compound	space group	case	theory	remark	result	experimental value
Al1 C1 Ga1 O1	R3m, No. 160	1/1 superlattice	MACE-MPA-0 (machine-learned potential)	-	G_VRH 54.00 GPa; Young's modulus (Voigt–Reuss–Hill average) 138.8 GPa; elastic constant C11 263.8 GPa; elastic constant C12 128.1 GPa; elastic constant C13 58.95 GPa; elastic constant C33 100.1 GPa	-
Rb3Cr2H3F6	R3m	-	the learned potential PET-OMATPES, at its own relaxed structure and not DFT's	-	equilibrium volume predicted by a machine-learned interatomic potential 16.28 Å^3/atom; formation energy ΔEf with structures relaxed and evaluated by a machine-learned interatomic potential -2.206 eV atom⁻¹; machine-learned force field energy above the hull of competing phases at MLFF-optimised geometries 73 meV per atom	-
LiZnP	F-43m	-0.5% uniaxial strain along [001]	PET-MAD-S 1.6 (machine-learned potential)	-	atomic volume 15.5 Å^3/atom	unstrained LiZnP (F-43m): volume 16.08 Å³/atom (diffraction)
Br4 K2 Pd1	P4/mmm, No. 123	-	r²SCAN	-	mass per unit volume 3.51 g/cm3; energy relative to the most stable decomposition products -27 meV per atom; cohesive energy (E_coh) 2.94 eV atom⁻¹	density 3.559 g/cm³
In2VO5	Pnma	-	r²SCAN	-	E_form -2.14 eV atom⁻¹	-
SiC	P-6m2	-0.5% biaxial strain in the (0001) plane	rev-vdW-DF2	without LO-TO splitting	highest optical phonon frequency at Γ 1017 1/cm	unstrained SiC (3-layer polytype, F-43m): highest zone-centre phonon 795 cm⁻¹ (Raman)
Lu2MgSe4	C2/m	-	r²SCAN+rVV10	-	computed Eg^dir 2.02 eV	-
wurtzite CdTe	P63mc	-	PET-OMAD-S (machine-learned potential)	-	bulk modulus B 40 GPa	CdTe (F-43m): bulk modulus 42.1 GPa
MAX-phase Ti₂AlN	-	pressure: 15 GPa	PW91	-	atomic volume 12.3 Å^3/atom	-
O3 Sb2	Ama2, No. 40	-	r²SCAN+rVV10	-	E_form -1.42 eV atom⁻¹	Sb4O6 (phase not stated): formation enthalpy -1418.1 kJ/mol (298 K)
Bi1 F1 O3 Te1	P2₁/m, No. 11	-	r²SCAN	-	mass per unit volume 5.98 g/cm3; energy relative to the most stable decomposition products 35 meV per atom; cohesive energy (E_coh) 3.81 eV atom⁻¹	-
Cs2SnI6	Fm-3m	-	optB88-vdW	-	bulk modulus B 14 GPa	-
fluorite-type LaH₂	Fm3̄m, No. 225	under biaxial strain of +1% in the (001) plane	r²SCAN	-	basal-plane ρλ 17.62 10⁻¹⁶ Ω m²; out-of-plane (c-axis) ρλ product 16.98 10⁻¹⁶ Ω m²; E_strained − E_unstrained 0.822 meV per atom; ⟨σ∥⟩ (tension positive) 0.884 GPa	-
Li1 S2 Sc1	R3̄m, No. 166	pressure: 4 GPa	HSE	-	computed band-gap energy 2.26 eV	-
Si: silicon with 1 C and 1 Si added, in charge state +2, structure 22f941	-	-	PBEsol	-	total energy change from the initial state -0.17 eV	-
Be2 N2 Sr1	I4/mcm, No. 140	temperature: 300	Boltzmann equation in r²SCAN	-	Tr(κL)/3 at 300 K from DFT (r2SCAN) and the Boltzmann transport equation 15.63 W m-1 K-1	-
Ge2 Mg3 Pt3 Sb1	I4̄m2, No. 119	compare: mixture	BEEF-vdW	-	energy of formation ΔEf at the BEEF-vdW level -0.553 eV atom⁻¹; standard deviation σ_BEEF of the formation energy E_f 0.138 eV atom⁻¹; ensemble uncertainty of the reaction energy for formation from the competing phases 52 meV per atom; ensemble fraction with E < E(competing-phase mixture) 26 %	-
paraguanajuatite (Bi₂Se₃)	-	sheet, 2L	PBE+D3(BJ)	-	cleavage energy Ecl 0.41 J/m²	-
C1 Ga2 Mo2	P6₃/mmc, No. 194	-	r²SCAN	-	average surface energy of the equilibrium crystal shape 1.74 J/m²; area fraction of the dominant facet family in the Wulff shape 44 %; Wulff shape flatness 1; elongation of the equilibrium crystal shape 1.24; equilibrium crystal shape (ECS) sphericity Ψ 0.91; ΔEf (5 nm particle) 0.056 eV atom⁻¹	-
Cs1 O5 Ru1 Si1	P4/nmm, No. 129	-	r²SCAN	-	mass per unit volume 3.70 g/cm3; cohesive energy (E_coh) 5.11 eV atom⁻¹	-
MnFeBe4	P-3m1	-	PET-OMat, quasi-harmonic to first order (on a structure that the potential relaxed and DFT didn't)	-	average linear thermal expansion coefficient at 300 K (machine-learning potential) 11.6 ppm/°C; average coefficient of linear thermal expansion between 300 and 1000 K from a machine-learned interatomic potential 14.4 ppm/°C; thermodynamic Grüneisen parameter at 300 K computed with a machine-learned interatomic potential 1.54; axial thermal expansivity along a at T = 300 K using a machine-learned force field 12.5 ppm/°C; linear thermal expansion coefficient along the b axis at 300 K from a machine-learned potential 12.5 ppm/°C; axial thermal expansivity (1/c)(dc/dT) at 300 K from an ML potential 9.7 ppm/°C	-
Ga2 Re1	P6₃/mmc, No. 194	-	GGA-PBEsol	-	computed band-gap energy 0.00 eV	-
Cs2RbCoF6	Fm-3m	-	r²SCAN+U	-	magnetization 0.00 T; energy change from FM to the most stable non-FM ordering -1 meV per magnetic atom	-
zinc-blende AlP	F-43m	-	GFN1-xTB (tight binding)	-	ν (Hill average) 0.266; longitudinal sound speed in the polycrystalline material 7.168 km/s; transverse acoustic velocity vT in polycrystalline form 4.049 km/s; ΘD (elastic) 482.1 K	Debye temperature 687 K (300 K)
K1 Pb2 Tb1 Tl4	I4/mmm, No. 139	-	r²SCAN	-	mass per unit volume 10.30 g/cm3; energy relative to the most stable decomposition products 71 meV per atom; DOS at the Fermi level 0.44 per eV per atom	-
In1 N3 Sc2	I4/mmm, No. 139	[001] axis strained uniaxially by -2.4%	GGA-PBEsol	-	transverse acoustic velocity vT in polycrystalline form 4.782 km/s; ΘD (elastic) 698.8 K	-
Al2TeO6	P42/mnm	-	HSE	-	computed band-gap energy 4.29 eV	-
La1 Nb1 O6 Ra2	C2/m, No. 12	-	r²SCANh	-	computed Eg^dir 4.40 eV; mass per unit volume 7.78 g/cm3; energy relative to the most stable decomposition products -30 meV per atom	-
N1 Ti1 W1	P3m1, No. 156	at the lattice parameters of TiWC	LDA	-	computed band-gap energy 0.00 eV	-
H1 K1 O6 V2	R3, No. 146	-	GGA-PBEsol	-	atomic volume 12.4 Å^3/atom	-
ordered MgSn₀.₅Ge₂.₅O₄	Pm, No. 6	-	GGA-PBEsol	-	E_form -1.53 eV atom⁻¹	-
B4 Ir5 La1	P2/m, No. 10	-	GGA-PBE	-	mass per unit volume 14.71 g/cm3; energy relative to the most stable decomposition products 165 meV per atom; cohesive energy (E_coh) 6.94 eV atom⁻¹; DOS at the Fermi level 0.42 per eV per atom	-